DFT results

r2SCAN meta-GGA gives GaRh₄Mn₂Ge [#166] a computed band gap Eg of 0.00 eV.

r²SCAN+SOC predicts that Ni₁₂Mn₃Cr [#123] has a spin part of the magnetisation of 1.31 T.

r2SCAN meta-GGA predicts that Co₂Mg₅Sc₄ [#10] has a scandium 3d density of states at the Fermi energy per eV per scandium atom of 0.98 and a cobalt 3d density of states at the Fermi energy per eV per cobalt atom of 0.46.

r2SCAN meta-GGA predicts that LaSc2S3 [P-3m1] has a volume-specific absorption cross-section σ_abs/V of a small sphere in H₂O (400–700 nm) of 49 μm²/μm³ and a volume-specific absorption cross-section σ_abs/V of a small sphere in H₂O (700–1350 nm) of 5.2 μm²/μm³.

r2SCAN meta-GGA predicts that Pt3Cu2Zn4 [C2/m] has a plasma energy ħω_p of 6.48 eV, an RMS Fermi velocity of 8.82 ×10⁵ m/s, a ρ0 × λ of 10.6 ×10⁻¹⁶ Ω m², a plasma frequency along the direction where it is lowest of 5.64 eV, a maximum plasma frequency of 7.32 eV and a ρλ product along the best axis of 8.42 ×10⁻¹⁶ Ω m².

r2SCAN meta-GGA predicts that Ca2Au6Ge [Fm-3m] has a formation energy of -0.48 eV per atom.

HSE06 hybrid DFT predicts that conduction electrons in Er₂O₂S [#164] has a peak thermoelectric power factor per relaxation time at 300 K of 8.5 ×10¹⁰ W/(m K² s), a peak thermoelectric power factor per relaxation time at 600 K of 25 ×10¹⁰ W/(m K² s) and a peak thermoelectric power factor per relaxation time at 900 K of 46 ×10¹⁰ W/(m K² s).

r²SCAN+rVV10 gives a-Se₀.₅₃S₀.₂₄Ge₀.₂₃ (remark: a learned potential made the glass) a harmonic phonon specific heat at 100 K of 0.233 J/(g K), a harmonic phonon specific heat at 150 K of 0.288 J/(g K), a harmonic phonon specific heat at 200 K of 0.319 J/(g K), a harmonic phonon specific heat at 250 K of 0.337 J/(g K), a harmonic phonon specific heat at 300 K of 0.347 J/(g K) and a harmonic phonon specific heat at 400 K of 0.359 J/(g K).

r²SCAN+rVV10 gives RuTl₂KCl₆ [#59] a magnetic moment per atom of 0.00 μB per atom.

r²SCAN+rVV10 gives a-Si₀.₄₄Te₀.₃₇Ge₀.₁₉ (remark: a learned potential made the glass) a harmonic phonon specific heat at 100 K of 0.194 J/(g K), a harmonic phonon specific heat at 150 K of 0.243 J/(g K), a harmonic phonon specific heat at 200 K of 0.274 J/(g K), a harmonic phonon specific heat at 250 K of 0.293 J/(g K), a harmonic phonon specific heat at 300 K of 0.305 J/(g K) and a harmonic phonon specific heat at 400 K of 0.319 J/(g K).

r²SCAN shifted to the HSE06 gap gives CuAgLiF₆ [#15] a refractive index along the b axis at 589 nm of 2.07, a real part of the refractive index at 589 nm with the electric field 38° off the a axis of 2.13 and a n (λ = 589 nm, E at 37° to c) of 2.32.

r²SCAN+rVV10 with dielectric-dependent hybrid r²SCAN band edges predicts that the CdZnTe₂(001) [zincblende (100)]/ZnTe(100) interface, fit 2 (remark: not checked against measurements) has a valence band offset (CdZnTe₂ relative to ZnTe) of -0.04 eV and a conduction band offset (CdZnTe₂ relative to ZnTe) of -0.53 eV.

HSE06 hybrid DFT gives SrPtAs [P-6m2] a DOS within ~0.2 eV of EF of 0.391 states/eV per atom and a mean Fermi velocity ⟨vF⟩ of 7.455 10⁵ m/s.

r2SCAN meta-GGA gives Ru3Ag2NiAl2 [P4/mmm] a DOS within ~0.2 eV of EF of 0.528 states/eV per atom, a spin polarisation near the Fermi level of -33.91 % and a maximum local spin moment of 1.853 μB.

r²SCAN+U gives TaNiLaSrO₆ [#8] a μ0M of 0.037 T.

HSE06 hybrid DFT gives Ir₃V [#139] a bulk modulus K of 363 GPa.

r²SCAN+rVV10 shifted to the HSE06 gap predicts that Bi₂Ge₂Te₅ [#160] has a computed blueshift of the absorption onset from the bandgap of 0.08 eV, an absorption threshold for vertical transitions at α = 10 μm⁻¹ of 1.15 eV, a coefficient of direct absorption for 589 nm light of 93 per μm and a maximum theoretical PV efficiency for a 0.5-micrometer-thick absorber (direct absorption only) of 13.0 %.

r²SCAN+rVV10 gives C₂₄H₃₈N₄NiO₄P₂S₄ [#2] a bulk modulus K of 12 GPa.

r²SCAN+rVV10 gives PtO₅Se [#14] a formation energy of -0.55 eV per atom.

HSE06 hybrid DFT gives ordered Rb₀.₅K₀.₅HI₂ [#97] (under uniaxial strain of +3% in the [100] direction, other dimensions fixed) a computed band gap Eg of 4.63 eV.

In the lab, Ni2YB2C (I4/mmm) shows a plasma energy of 4.25 eV (reflectance and EELS). r2SCAN meta-GGA predicts that Ni₂YB₂C [#139] has an intraband plasma frequency Ωp of 4.8 eV, a Fermi-surface rms of the electron group velocity of 0.38 ×10⁶ m/s, a DOS at EF summed over both spin channels of 0.64 per eV per atom, an electron-phonon coupling strength of 0.75, a transport electron-phonon coupling constant of 0.88 and a phonon energy ħω where cumulative λtr(ω) reaches λtr/2 of 22 meV.

r2SCAN meta-GGA predicts that La₃SbO₃ [#69] has a formation energy of -3.12 eV per atom.

r2SCAN meta-GGA gives RuPuSr₂O₆ [#14] a μ0M of 0.17 T and a spin polarization at the Fermi level of 100 %.

r2SCAN meta-GGA gives HfNiGa2 [I4mm] an interband contribution to ε2 at 0.5 eV of 59, an interband contribution to ε2 at 0.75 eV of 37, an interband contribution to ε2 at 1 eV of 36, an interband contribution to ε2 at 1.25 eV of 29, an interband contribution to ε2 at 1.5 eV of 25 and an interband contribution to ε2 at 2 eV of 23.